Computed values

When Hf2Rh3Pd3 (space group Pmmm) is calculated with r²SCAN, the PDOS(E_F) of hafnium 5d orbitals per eV per atom of Hf is 0.31, the PDOS(E_F) of rhodium 4d orbitals per eV per atom of Rh is 1.06 and the PDOS(E_F) of palladium 4d orbitals per eV per atom of Pd is 0.52.
When the (001) surface of Sr7Os4O19 (space group C2/m) (terminated by Sr over O) is calculated with r²SCAN, the out-of-plane displacement of outer strontium atoms (positive away from the slab centre) is -0.30 angstrom.
When Zn2Sn2SbAs3 (space group C2) (temp. 300 K) is calculated with r2SCAN+rVV10, the κ_L along a in a single 100 nm grain is 5.2 W/(m·K), the lattice contribution to the thermal conductivity along b within one grain of size 100 nm is 5.2 W/(m·K) and the c-axis κ_ph within one 100 nm crystallite is 5.3 W/(m·K).
We ran r2SCAN+rVV10 on tetragonal CaMoO4 (101)/rhombohedral Ba3Nb2O8 (01-12) and found that its work of separation is 1.02 J m⁻², its shortest nearest-neighbour distance across the interface is 2.20 angstrom and its interface dipole potential is 0.12 eV.
We ran r²SCAN on lithium sodalite (Li4Al3Si3O12Cl) and found that its frequency of the highest phonon mode is 1052 cm-1, its maximum ω_LO(Γ) is 1052 cm-1, its centroid of the phonon DOS is 481 cm-1, its first-moment Debye temperature is 923 K, its widest gap in the phonon density of states is 119 cm-1 and its vibrational energy at 0 K is 89.4 meV/atom.
We ran revPBE+D3 on M-type hexaferrite BaFe12O19 (remark: D3 may have made this false; without LO-TO splitting) and found that its ω_max(Γ) is 610 cm-1. Experimentally, BaFe12O19 (M-type hexaferrite (magnetoplumbite), P63/mmc) has a highest zone-centre phonon of 720 cm⁻¹ (film, Raman scattering).
When Na2CdGe2S6 (space group Cc) is calculated with HSE06+D3, the lattice constant a is 7.137 angstrom, the cell length b is 12.497 angstrom, the unit-cell parameter c is 11.410 angstrom and the β angle is 98.18 deg.
We ran r2SCAN+U on NiAlCrO4 (space group P4_1) (temp. 300 K) and found that its phonon thermal conductivity along the a axis is 8.7 W/(m·K), its κ_ph ∥ b is 8.7 W/(m·K) and its κ_L,c is 10 W/(m·K).
We ran DD-PBE0 on COSe (space group R3m) (cell parameters taken from COS) and found that its theoretical minimum vertical band gap is 6.953 eV.
When MgFeTe2 (space group P-3m1) (double counting: fixed, bands: pbesol, kelvin: 600) is calculated with PBEsol+DMFT at 600 K with a fixed double counting, the percentage of magnetic-ion-derived states at the poorer edge of the DMFT gap E_g, reported as 0 if E_g is zero or set by a wide band is 0.00 % and the mean persistent Fe moment (DMFT) is 3.09 μ_B.
When IrAgZn2 (space group Fm-3m) is calculated with r²SCAN, the DOS at the Fermi level is 0.32 per eV per atom.
When TmCuW2O8 (space group P2/c) is calculated with r²SCAN, the electron effective mass m_e* along the b direction is 2.3 mₑ, the electron effective mass along a direction 2° from [10−1] is 2.7 mₑ and the m_e* (21° from a*) is 7.6 mₑ.
When O vacancy in LaBiCu2O2S2 (space group P4mm) is calculated with DD-RSH-CAM (remark: further charges may be stable), the (2+/0) thermodynamic transition level above the valence band edge is 1.04 eV and the (2+/0) thermodynamic transition level below the conduction band edge is 0.72 eV.
We ran r2SCAN+rVV10 with HSE06 band edges on Co on Cd's site in Ag2CdSiTe4 (space group I-42m) and found that its zero-phonon line (ZPL) for hole capture at q = -1 is 0.88 eV, its d_FC (hole capture, initial charge state -1) is 0.13 eV, its average vibrational quantum for hole capture by a center of charge -1 is 22 meV, its Huang–Rhys factor (lower bound) for hole capture in the -1 charge state is 5.9, its classical barrier for nonradiative hole capture in charge state -1 is 1.13 eV and its emission peak energy for radiative hole capture in charge state -1 is 0.76 eV.
We ran r2SCAN with HSE06 band edges on a Te vacancy in Na2Te2O5 (sodium ditellurite) (space group C2/c) (8f (0.06, 0.5, 0.18)) and found that its (3-/4-) thermodynamic transition level above the valence band edge is 3.42 eV and its (3-/4-) thermodynamic transition level below the conduction band edge is 0.67 eV.
We ran r2SCAN+rVV10 on SnBS3 (space group P2_1/c) and found that its nearest-neighbour bond length d(B–S) is 1.89 angstrom and its nearest-neighbour bond length d(Sn–S) is 2.70 angstrom.
We ran r²SCAN on BaIrAl3 (space group Pm-3m) and found that its plasma frequency is 2.61 eV, its root-mean-square Fermi velocity is 5.90 ×10⁵ m/s and its figure of merit ρ_0λ is 43.5 ×10⁻¹⁶ Ω m².
We ran r²SCAN on Sr2Mg3Zn (space group R-3m) and found that its mean net atomic charge of Sr from Bader analysis is 1.18 e, its mean net atomic charge of Mg from Bader analysis is -0.17 e and its mean net atomic charge of Zn from Bader analysis is -1.83 e.
We ran r²SCAN on the Mössbauer signal from 121Sb nuclei in Sc5Ge2Sb2 (space group Cmce) and found that its Sb isomer shift δ (vs. InSb) is 1.35 mm/s, its Sb quadrupole coupling constant is 1.80 mm/s, its electric field gradient (EFG) V_zz at antimony nuclei is -4.10 ×10²¹ V/m² and its (V_xx − V_yy)/V_zz at the Sb site is 0.55.
When La3NiGa8Al2 (space group Pmmm) is calculated with r²SCAN, the absorptive part of the interband relative permittivity at 0.5 eV is 32, the absorptive part of the interband relative permittivity at 0.75 eV is 28, the absorptive part of the interband relative permittivity at 1 eV is 31, the absorptive part of the interband relative permittivity at 1.25 eV is 31, the absorptive part of the interband relative permittivity at 1.5 eV is 28 and the absorptive part of the interband relative permittivity at 2 eV is 23.
When ZnMnF4 (space group P21/c) is calculated with r2SCAN+U, the mean atoms-in-molecules (AIM) basin volume for Zn is 8.7 Å³, the mean atoms-in-molecules (AIM) basin volume for Mn is 10.1 Å³ and the mean atoms-in-molecules (AIM) basin volume for F is 13.8 Å³.
When AgSc(CO3)2 (space group C2/c) is calculated with r²SCAN, the Ag 4d electron count per atom (filled states) is 9.9, the silver 4d band centre (filled states only, valence band top at zero) is -1.54 eV, the Sc 3d electron count per atom (filled states) is 1.1, the scandium 3d band centre (filled states only, valence band top at zero) is -4.36 eV, the C 2p electron count per atom (filled states) is 1.4 and the carbon 2p band centre (filled states only, valence band top at zero) is -6.75 eV.
When Mg3Rh2PtZn3 (space group P-62m) is calculated with r²SCAN, the mean atoms-in-molecules (AIM) basin volume for Mg is 5.5 Å³, the mean atoms-in-molecules (AIM) basin volume for Rh is 22.5 Å³, the mean atoms-in-molecules (AIM) basin volume for Pt is 28.0 Å³ and the mean atoms-in-molecules (AIM) basin volume for Zn is 15.8 Å³.
We ran HSE06 on CsTiCl3 (cesium titanium trichloride) (space group C2/m) and found that its theoretical smallest valence-to-conduction band separation at the same k-point is 2.52 eV.
We ran r²SCAN on Ti2FePt9 (space group P4/mmm) and found that its plasma frequency is 2.64 eV, its root-mean-square Fermi velocity is 3.24 ×10⁵ m/s, its figure of merit ρ_0λ is 25.6 ×10⁻¹⁶ Ω m², its minimum plasma energy ħω_p is 2.48 eV, its largest principal plasma frequency is 2.71 eV and its ρλ along the most favorable axis is 24.5 ×10⁻¹⁶ Ω m².
We ran r2SCAN+rVV10 on Tl8SI3Cl3 (space group R-3m) and found that its formation energy relative to the convex hull is 75 meV/atom, its cohesive energy is 2.80 eV atom⁻¹, its mass density is 6.21 g/cm3 and its formation energy with SOC is -0.706 eV atom⁻¹.
We ran r²SCAN on CaY4Si3O13 (space group P63) and found that its upper limit of the energy barrier to polarisation reversal is 127 meV/atom, its polar well depth ΔE per atom (upper bound) is 122 meV/atom and its excess energy of the non-polar reference phase over the polar crystal is 122 meV/atom.
We ran r2SCAN+D3 on cubic CsPbCl3 (space group Pm-3m) and found that its effective isotropic shear modulus μ is 10.8 GPa, its Young's modulus of a randomly oriented polycrystal is 28.5 GPa, its ν_iso is 0.316, its elastic stiffness c11 is 60.7 GPa, its elastic stiffness c12 is 8.3 GPa and its elastic stiffness c13 is 8.3 GPa. Measurements on CsPbCl3 (Pm-3m) find a shear modulus of 5.67 GPa (cubic perovskite, 323 K, Hill average of single-crystal constants, pulse ultrasonic elastic constants) and a Poisson's ratio of 0.373 (cubic perovskite, single crystal, 323 K, isotropic Hill average from single-crystal elastic constants, ultrasonic pulse).
We ran r2SCAN+rVV10 on C2H3F2NO (space group P2_1/c) and found that its formation energy relative to the convex hull is 193 meV/atom, its cohesive energy is 4.44 eV atom⁻¹ and its mass density is 1.97 g/cm3.
We ran PBEsol on TaAlCo3Cu (space group R3m) and found that its atomic volume is 12 Å³ per atom.
We ran PBEsol on V5S4 (space group I4/m) and found that its shear modulus μ is 90 GPa and its Young's modulus is 226 GPa.
When Sc2GaTe (space group Cmcm) is calculated with r²SCAN, the K_0 is 68 GPa.